Simulation summary

Within r²SCAN with independent particles and HSE06's gap, Hg3SnF6 (R-3) is found to have an electronic permittivity by independent particles of 4.14, a Abbe number of 6.8, a spread of the onset of absorption between polarisations of 0.06 eV, a limiting solar efficiency of a film 500 nm thick of 1.7 % and an absorption coefficient at 589 nm of 0.00 per μm.

Within PBEsol, HfTaC2 (P4/mmm, #123) is found to have a density of states within about 0.2 eV of the Fermi level of 0.268 states/eV per atom, a mean Fermi velocity of 7.897 10⁵ m/s, a shear modulus (Hill average) of 222.7 GPa, a Young's modulus (Hill average) of 534.4 GPa, an elastic constant C11 of 574.3 GPa and an elastic constant C12 of 195.6 GPa. In the lab, HfTaC2 (alloy, Fm-3m) shows a Young's modulus of 549 GPa (95.7% dense).